{"compound": "CdHgMgS3", "space_group": "P3m1", "method": "PET-OMAD-S+D3(BJ) (machine-learned potential)", "average volume per atom [Å³/atom]": 23.5}
{"compound": "In2OSr6", "space_group": "Fm-3m", "system": "-1% uniaxial strain along [111]", "method": "DFT-PBEsol", "average volume per atom [Å³/atom]": 32.4}
{"compound": "Cl6IP", "space_group": "P-421m", "method": "r2SCAN+rVV10", "average volume per atom [Å³/atom]": 30.0}
{"compound": "AgS2Tm", "space_group": "I41md", "method": "r2SCANh", "average volume per atom [Å³/atom]": 21.2}
{"compound": "Ca2PdCuP2", "space_group": "P-6m2", "method": "rVV10", "average volume per atom [Å³/atom]": 19.7}
{"compound": "cubic antiperovskite Ba3OSn", "method": "DFT (LDA)", "average volume per atom [Å³/atom]": 30.2, "measured": "volume = 32.34 Å³/atom (diffraction)"}
{"compound": "BMn3Tm3", "space_group": "I41/amd", "method": "DFT-PBE", "average volume per atom [Å³/atom]": 19.3}
{"compound": "Br3MgNa", "space_group": "P-6c2", "method": "r2SCAN+rVV10", "average volume per atom [Å³/atom]": 26.8}